DFT results

Compound, Space group, Case, lab value, Theory, Remark, Computed energy gap [eV]
MgIn2GeO6, P-6m2, at 2 GPa, -, HSE06@PBE, -, 1.54
Sr₂PbTeO₆, C2/m, -, -, DD-r²SCANH with spin-orbit coupling, -, 3.90
vacancy-ordered double perovskite rubidium hexachlorostannate(IV), -, -, "optical gap = 4.42 eV (powder, diffuse reflectance)", DFT-LDA, -, 1.75
defect chalcopyrite cadmium aluminum sulfide, I4̄, -, "band gap = 3.94 eV (single crystal, 85 K, transmittance and reflectance)", GW (G0W0@r²SCAN), -, 4.67
Li₃AgBr₄, Pm3̄m, -, -, r²SCAN+rVV10, -, 1.80
beryllium selenate, I4̄, -, -, hybrid DFT (HSE06), -, 6.56
L12 TiPd₃, -, on the lattice of TiZn3, -, PW91, -, 0.00
SmCuS₂, P2₁/c, -, -, DFT (r2SCAN), 4f levels left out, 1.42
Y₃PaC₂H₄, P3̄m1, -, -, DFT (r2SCAN), -, 0.00
cubic zinc monoselenide, -, +2% biaxial strain in the (001) plane, "unstrained ZnSe (cubic, F-43m): band gap = 2.67 eV (300 K)", GW (G0W0@PBE), -, 2.20
Ba₄HgZnAs₄, I222, -, -, hybrid DFT (HSE06), -, 1.02
YScSi₂O₇, C2, -, -, SCAN, -, 5.20
BaSrPd₄As₄, Cmmm, -, -, DFT (r2SCAN), -, 0.00
fluorite cadmium difluoride, -, "+2.25% biaxial strain in the (001) plane, other dimensions held", "unstrained CdF2 (cubic fluorite, Fm-3m): band gap = 8.0 eV", GW (G0W0@PBE), -, 5.21
Na₃Ag₃P₂, R3̄m, -, -, hybrid DFT (HSE06), -, 0.76
InAlN2, P3m1, -1.2% biaxial strain in the (10-10) plane, "Al0.5In0.5N (alloy, wurtzite, P63mc): optical gap = 2.56 eV (film, sputtered on sapphire, degenerate n-type 10^20-10^21 cm-3, Burstein-Moss shifted)", HSE06@PBE, -, 2.10